DFT results

Task: estimate the r2SCAN+rVV10 result for Li₂CaCeF₈ (I4̄).
Answer: magnetic moment 0.00 μB per atom

Q: What does hybrid DFT (HSE06) give for TlCrSe₂ (R3m)?
A: The magnetic moment is 0.00 μB per atom.

Q: What does DFT (r2SCAN) give for RbCdAlF₆ (F4̄3m)?
A: The magnetic moment is 0.00 μB per atom.

Task: estimate the DFT (r2SCAN) result for MgAg₂Cd (Fm3̄m).
Answer: magnetic moment 0.00 μB per atom

Q: What does r2SCAN+rVV10 give for RbSrBi (P4/nmm)?
A: The magnetic moment is 0.00 μB per atom.

Q: What does r2SCANh give for Ag3PS3 (R3)?
A: The magnetic moment is 0.00 μB per atom.

Q: What does DFT (r2SCAN) give for AlAsO₄ (Pnma)?
A: The magnetic moment is 0.00 μB per atom.

Q: What does DFT (r2SCAN) give for Y₆Ni₂In (Immm)?
A: The magnetic moment is 0.00 μB per atom.

Task: estimate the DFT (r2SCAN) result for CrFeRhGe (F-43m).
Answer: magnetic moment 0.00 μB per atom
As measured, CrFeRhGe (alloy, Fm-3m) has a saturation moment per atom of 0.725 μB (3 K, saturation magnetisation from M-H curve).

Q: What does DFT (r2SCAN) give for KBaPd₄Bi₄ (P4mm)?
A: The magnetic moment is 0.00 μB per atom.

Task: estimate the r2SCAN+U result for Mn₃OF₄ (C2/c).
Answer: magnetic moment 0.00 μB per atom

Q: What does r2SCAN+rVV10 give for h-MgO (P63/mmc)?
A: The magnetic moment is 0.00 μB per atom.